Calculations on tetragonal Hf2Ru5AlB2 (P4/mbm, No. 127) with DFT (r2SCAN) yield a formation energy relative to the convex hull of 0.0 meV atom⁻¹, a cohesion energy of 6.77 eV per atom, a DOS at the Fermi level of 0.55 per eV per atom, a bare linear specific-heat coefficient γ_b of 13.0 mJ/(mol K²), a D_calc of 11.49 g/cc and a formation energy with SOC of -0.753 eV per atom.

Calculations on Y4PtAu3 (Pmm2) with DFT (r2SCAN) yield a formation energy relative to the convex hull of 1 meV atom⁻¹, a cohesion energy of 5.11 eV per atom, a DOS at the Fermi level of 0.65 per eV per atom, a bare linear specific-heat coefficient γ_b of 12.24 mJ/(mol K²), a D_calc of 10.13 g/cc and a formation energy with SOC of -1.081 eV per atom.

With DFT (r2SCAN), we obtain for orthorhombic InTaO4 (Pnc2, No. 30) a constant-volume heat capacity at 50 K of 17.4 J/(mol K), a constant-volume heat capacity at 100 K of 47.4 J/(mol K), a constant-volume heat capacity at 200 K of 90.0 J/(mol K), a constant-volume heat capacity at 298 K of 113.4 J/(mol K), a constant-volume heat capacity at 600 K of 138.0 J/(mol K) and a constant-volume heat capacity at 1000 K of 145.2 J/(mol K).

Calculations on Pd2AlSn (P4/mmm) with DFT (r2SCAN) yield a formation energy relative to the convex hull of 112 meV atom⁻¹, a cohesion energy of 4.37 eV per atom, a DOS at the Fermi level of 0.25 per eV per atom, a bare linear specific-heat coefficient γ_b of 2.32 mJ/(mol K²), a D_calc of 9.10 g/cc and a formation energy with SOC of -0.597 eV per atom.

Calculations on trigonal B3PAsSb (P3m1, No. 156) with DFT-PBEsol yield a Cp (300 K) of 103.02 J/(mol K), a 298.15 K entropy of 94.92 J/(mol K) and a mean long-wavelength refractive index of 3.218.

With DFT (r2SCAN), we obtain for tetragonal Ta2Ge (I4/mcm, No. 140) a formation energy relative to the convex hull of 59 meV atom⁻¹, a cohesion energy of 6.93 eV per atom, a DOS at the Fermi level of 0.59 per eV per atom, a bare linear specific-heat coefficient γ_b of 4.14 mJ/(mol K²), a D_calc of 14.37 g/cc and a formation energy with SOC of -0.351 eV per atom.

Calculations on tetragonal AlPO4 (I-4, No. 82) with PET-OMAD-S (machine-learned potential) yield a lowest zone-center optical phonon frequency (negative if imaginary) of 116.2 cm⁻¹, an average linear thermal expansion coefficient at 300 K of 10.01 ppm/K, a linear thermal expansivity normal to the c-axis at 300 K of 18.67 ppm/K, a linear thermal expansivity along c at 300 K of -7.308 ppm/K, a Grüneisen constant γ at 300 K of 0.341 and a Cp (300 K) of 93.30 J/(mol K). In experiments on AlPO4 (P3121), the linear thermal expansion coefficient is 15.9 10⁻⁶/K (in the basal plane, 298 K, lattice parameters against temperature) and the linear thermal expansion coefficient is 9.7 10⁻⁶/K (along c, 298 K, lattice parameters against temperature). In experiments on AlPO4 (high-cristobalite, F-43m), the linear thermal expansion coefficient is 1.93 10⁻⁶/K (powder, above the low-high cristobalite transition, high-temperature XRD). In experiments on AlPO4 (phase not stated), the heat capacity is 93.2 J/(mol K) (single crystal, 298 K). In experiments on AlPO4 (α-quartz type, P3121), the Grüneisen parameter is 0.608 (298 K, ultrasonic pulse).

With PBEsol+DMFT, we obtain for the (100) surface of Zr2PtNi2 (P4/mbm) (3.4 Å film) a γ of 14.000 mJ/(mol K²).

With PBEsol+DMFT, we obtain for tetragonal HfRhPtAl (I-4m2, No. 119) a γ of 1.504 mJ/(mol K²).

With DFT (r2SCAN), we obtain for tetragonal Ca2Pd4GeAs3 (P-4m2, No. 115) a formation energy relative to the convex hull of 61 meV atom⁻¹, a cohesion energy of 4.07 eV per atom, a DOS at the Fermi level of 0.49 per eV per atom, a bare linear specific-heat coefficient γ_b of 11.6 mJ/(mol K²) and a D_calc of 7.04 g/cc.

With DFT (r2SCAN), we obtain for FeCo4Ga3 (P4/mmm) a formation energy relative to the convex hull of 18 meV atom⁻¹, a cohesion energy of 4.21 eV per atom, a DOS at the Fermi level of 0.25 per eV per atom, a bare linear specific-heat coefficient γ_b of 4.64 mJ/(mol K²) and a D_calc of 8.93 g/cc.

With DFT (r2SCAN), we obtain for tetragonal Pt6AgSn (P4/mmm, No. 123) a formation energy relative to the convex hull of 48 meV atom⁻¹, a cohesion energy of 5.20 eV per atom, a DOS at the Fermi level of 1.03 per eV per atom, a bare linear specific-heat coefficient γ_b of 19.44 mJ/(mol K²), a D_calc of 18.17 g/cc and a formation energy with SOC of -0.143 eV per atom.